Simulation summary

r2SCAN predicts that scheelite-type strontium chromate has a B/G of 2.39, a longitudinal wave velocity of 5.44 km/s, a shear wave velocity of 2.82 km/s, a mean sound velocity vm of 3.16 km/s, a Debye temperature of 392 K and a lower limit of lattice thermal conductivity of 1.1 W m-1 K-1.

r2SCAN gives potassium selenate tellurate (K2(H6TeO6)(SeO4)) [No. 15] a B/G of 2.34, a longitudinal wave velocity of 3.70 km/s, a shear wave velocity of 1.93 km/s, a mean sound velocity vm of 2.16 km/s, a Debye temperature of 279 K and a lower limit of lattice thermal conductivity of 0.79 W m-1 K-1.

r2SCAN gives Ba7Cl2H12 [No. 174] a B/G of 1.61, a longitudinal wave velocity of 3.80 km/s, a shear wave velocity of 2.21 km/s, a mean sound velocity vm of 2.45 km/s, a Debye temperature of 270 K and a lower limit of lattice thermal conductivity of 0.62 W m-1 K-1.

r2SCAN predicts that YPd3Al2 [P63/mmc] (remark: metallic, and in good metals electrons carry most of the heat) has a B/G of 2.22, a longitudinal wave velocity of 5.21 km/s, a shear wave velocity of 2.76 km/s, a mean sound velocity vm of 3.09 km/s, a Debye temperature of 356 K and a lower limit of lattice thermal conductivity of 0.90 W m-1 K-1.

In the lab, CrB2 (P6/mmm) shows a Debye temperature of 545 K (calorimetric, low-temperature specific heat). r2SCAN predicts that AlB2-type chromium diboride (remark: metallic, and in good metals electrons carry most of the heat) has a B/G of 1.15, a longitudinal wave velocity of 9.71 km/s, a shear wave velocity of 6.16 km/s, a mean sound velocity vm of 6.78 km/s, a Debye temperature of 1017 K and a lower limit of lattice thermal conductivity of 3.1 W m-1 K-1.

r2SCAN gives the Ag-Au-Ga compound Ag4AuGa3 [No. 139] (remark: metallic, and in good metals electrons carry most of the heat) a B/G of 6.87, a longitudinal wave velocity of 3.31 km/s, a shear wave velocity of 1.16 km/s, a mean sound velocity vm of 1.32 km/s, a Debye temperature of 152 K and a lower limit of lattice thermal conductivity of 0.47 W m-1 K-1.

r2SCAN predicts that the Sr-Pd-Au compound Sr6Pd2Au [No. 162] (remark: metallic, and in good metals electrons carry most of the heat) has a B/G of 2.35, a longitudinal wave velocity of 3.01 km/s, a shear wave velocity of 1.57 km/s, a mean sound velocity vm of 1.75 km/s, a Debye temperature of 153 K and a lower limit of lattice thermal conductivity of 0.29 W m-1 K-1.

r2SCAN gives the Gd-Zn compound Gd2Zn17 [No. 166] (remark: metallic, and in good metals electrons carry most of the heat) a B/G of 1.49, a longitudinal wave velocity of 4.71 km/s, a shear wave velocity of 2.80 km/s, a mean sound velocity vm of 3.10 km/s, a Debye temperature of 370 K and a lower limit of lattice thermal conductivity of 0.92 W m-1 K-1.

r2SCAN gives magnesium cadmium oxide (MgCd2O3) [No. 164] a B/G of 2.28, a longitudinal wave velocity of 5.87 km/s, a shear wave velocity of 3.09 km/s, a mean sound velocity vm of 3.46 km/s, a Debye temperature of 452 K and a lower limit of lattice thermal conductivity of 1.3 W m-1 K-1.

r2SCAN predicts that the Sc-Zr-Ni compound ScZr2Ni [No. 63] (remark: metallic, and in good metals electrons carry most of the heat) has a B/G of 2.40, a longitudinal wave velocity of 4.82 km/s, a shear wave velocity of 2.49 km/s, a mean sound velocity vm of 2.79 km/s, a Debye temperature of 307 K and a lower limit of lattice thermal conductivity of 0.74 W m-1 K-1.

r2SCAN+rVV10 gives AsTeSe2 [P1] a B/G of 1.53, a longitudinal wave velocity of 1.89 km/s, a shear wave velocity of 1.12 km/s, a mean sound velocity vm of 1.24 km/s, a Debye temperature of 116 K and a lower limit of lattice thermal conductivity of 0.23 W m-1 K-1.

r2SCAN+rVV10 predicts that Cs2CuBr4 [Pnma] has a B/G of 2.90, a longitudinal wave velocity of 2.26 km/s, a shear wave velocity of 1.10 km/s, a mean sound velocity vm of 1.23 km/s, a Debye temperature of 111 K and a lower limit of lattice thermal conductivity of 0.23 W m-1 K-1.

r2SCAN gives Nb9O25P [No. 5] a B/G of 2.20, a longitudinal wave velocity of 7.78 km/s, a shear wave velocity of 4.14 km/s, a mean sound velocity vm of 4.62 km/s, a Debye temperature of 579 K and a lower limit of lattice thermal conductivity of 1.6 W m-1 K-1.

r2SCAN gives the Y-Rh-Ir-Ga compound Y2Rh3IrGa4 [No. 115] (remark: metallic, and in good metals electrons carry most of the heat) a B/G of 4.35, a longitudinal wave velocity of 4.53 km/s, a shear wave velocity of 1.90 km/s, a mean sound velocity vm of 2.15 km/s, a Debye temperature of 245 K and a lower limit of lattice thermal conductivity of 0.68 W m-1 K-1.

r2SCAN predicts that palladium tin antimonide (Pd6SnSb2) [No. 189] (remark: metallic, and in good metals electrons carry most of the heat) has a B/G of 3.84, a longitudinal wave velocity of 4.20 km/s, a shear wave velocity of 1.85 km/s, a mean sound velocity vm of 2.08 km/s, a Debye temperature of 240 K and a lower limit of lattice thermal conductivity of 0.66 W m-1 K-1.

r2SCAN+rVV10 gives yttrium iridium telluride (Y3IrTe2) [No. 71] (remark: metallic, and in good metals electrons carry most of the heat) a B/G of 2.12, a longitudinal wave velocity of 3.98 km/s, a shear wave velocity of 2.14 km/s, a mean sound velocity vm of 2.39 km/s, a Debye temperature of 236 K and a lower limit of lattice thermal conductivity of 0.50 W m-1 K-1.

r2SCAN gives yttrium manganese iridium silicide (YMnIrSi2) [No. 119] (remark: metallic, and in good metals electrons carry most of the heat) a B/G of 1.63, a longitudinal wave velocity of 5.83 km/s, a shear wave velocity of 3.39 km/s, a mean sound velocity vm of 3.76 km/s, a Debye temperature of 441 K and a lower limit of lattice thermal conductivity of 1.1 W m-1 K-1.

When BaAl2O4 (P63) is measured, the Debye temperature is 428 K (polycrystal, calorimetric, relaxation calorimetry). r2SCAN predicts that BaAl2O4 [Pnma] has a B/G of 2.18, a longitudinal wave velocity of 6.44 km/s, a shear wave velocity of 3.44 km/s, a mean sound velocity vm of 3.84 km/s, a Debye temperature of 503 K and a lower limit of lattice thermal conductivity of 1.4 W m-1 K-1.

r2SCAN predicts that La4B2N5 [C2/m] (remark: metallic, and in good metals electrons carry most of the heat) has a B/G of 1.87, a longitudinal wave velocity of 6.01 km/s, a shear wave velocity of 3.36 km/s, a mean sound velocity vm of 3.74 km/s, a Debye temperature of 452 K and a lower limit of lattice thermal conductivity of 1.2 W m-1 K-1.

r2SCAN gives the Tb-Mg compound Tb5Mg24 [No. 217] (remark: metallic, and in good metals electrons carry most of the heat) a B/G of 1.75, a longitudinal wave velocity of 4.76 km/s, a shear wave velocity of 2.71 km/s, a mean sound velocity vm of 3.01 km/s, a Debye temperature of 309 K and a lower limit of lattice thermal conductivity of 0.67 W m-1 K-1.

r2SCAN+rVV10 predicts that IrLa4S2Se [No. 10] (remark: metallic, and in good metals electrons carry most of the heat) has a B/G of 2.10, a longitudinal wave velocity of 4.17 km/s, a shear wave velocity of 2.25 km/s, a mean sound velocity vm of 2.51 km/s, a Debye temperature of 250 K and a lower limit of lattice thermal conductivity of 0.54 W m-1 K-1.

r2SCAN gives Fe2LaPSi [No. 107] (remark: metallic, and in good metals electrons carry most of the heat) a B/G of 1.38, a longitudinal wave velocity of 5.48 km/s, a shear wave velocity of 3.32 km/s, a mean sound velocity vm of 3.67 km/s, a Debye temperature of 428 K and a lower limit of lattice thermal conductivity of 1.0 W m-1 K-1.

r2SCAN gives the Ca-Y compound CaY5 [No. 38] (remark: metallic, and in good metals electrons carry most of the heat) a B/G of 1.48, a longitudinal wave velocity of 4.22 km/s, a shear wave velocity of 2.52 km/s, a mean sound velocity vm of 2.78 km/s, a Debye temperature of 255 K and a lower limit of lattice thermal conductivity of 0.49 W m-1 K-1.

r2SCAN predicts that ZrTi4Ir [C2/m] (remark: metallic, and in good metals electrons carry most of the heat) has a B/G of 2.05, a longitudinal wave velocity of 5.41 km/s, a shear wave velocity of 2.94 km/s, a mean sound velocity vm of 3.28 km/s, a Debye temperature of 378 K and a lower limit of lattice thermal conductivity of 0.94 W m-1 K-1.

r2SCAN predicts that the U-Pd-Ga compound U4PdGa12 [No. 229] (remark: metallic, and in good metals electrons carry most of the heat) has a B/G of 1.39, a longitudinal wave velocity of 4.36 km/s, a shear wave velocity of 2.64 km/s, a mean sound velocity vm of 2.92 km/s, a Debye temperature of 327 K and a lower limit of lattice thermal conductivity of 0.76 W m-1 K-1.

r2SCAN+rVV10 gives C15H23NO [C2] a B/G of 1.85, a longitudinal wave velocity of 3.89 km/s, a shear wave velocity of 2.18 km/s, a mean sound velocity vm of 2.42 km/s, a Debye temperature of 356 K and a lower limit of lattice thermal conductivity of 1.1 W m-1 K-1.

r2SCAN+rVV10 gives AgAsCu2Te4 [No. 121] a B/G of 2.98, a longitudinal wave velocity of 3.61 km/s, a shear wave velocity of 1.74 km/s, a mean sound velocity vm of 1.96 km/s, a Debye temperature of 193 K and a lower limit of lattice thermal conductivity of 0.43 W m-1 K-1.

r2SCAN predicts that TaMnRuGe [F-43m] has a B/G of 2.14, a longitudinal wave velocity of 5.82 km/s, a shear wave velocity of 3.12 km/s, a mean sound velocity vm of 3.49 km/s, a Debye temperature of 433 K and a lower limit of lattice thermal conductivity of 1.2 W m-1 K-1.

r2SCAN gives LaRuPN [P4/nmm] (remark: metallic, and in good metals electrons carry most of the heat) a B/G of 1.81, a longitudinal wave velocity of 6.44 km/s, a shear wave velocity of 3.63 km/s, a mean sound velocity vm of 4.04 km/s, a Debye temperature of 478 K and a lower limit of lattice thermal conductivity of 1.2 W m-1 K-1.

r2SCAN gives strontium palladium silicide (Sr3Pd7Si2) [No. 166] (remark: metallic, and in good metals electrons carry most of the heat) a B/G of 2.78, a longitudinal wave velocity of 4.12 km/s, a shear wave velocity of 2.03 km/s, a mean sound velocity vm of 2.28 km/s, a Debye temperature of 253 K and a lower limit of lattice thermal conductivity of 0.63 W m-1 K-1.

r2SCAN gives terbium rhodium silicide (Tb2Rh3Si5) [No. 15] (remark: metallic, and in good metals electrons carry most of the heat) a B/G of 2.13, a longitudinal wave velocity of 5.74 km/s, a shear wave velocity of 3.08 km/s, a mean sound velocity vm of 3.44 km/s, a Debye temperature of 404 K and a lower limit of lattice thermal conductivity of 1.0 W m-1 K-1.

r2SCAN predicts that Rb2Sn(IO3)6 [R-3] has a B/G of 1.27, a longitudinal wave velocity of 3.34 km/s, a shear wave velocity of 2.07 km/s, a mean sound velocity vm of 2.29 km/s, a Debye temperature of 268 K and a lower limit of lattice thermal conductivity of 0.65 W m-1 K-1.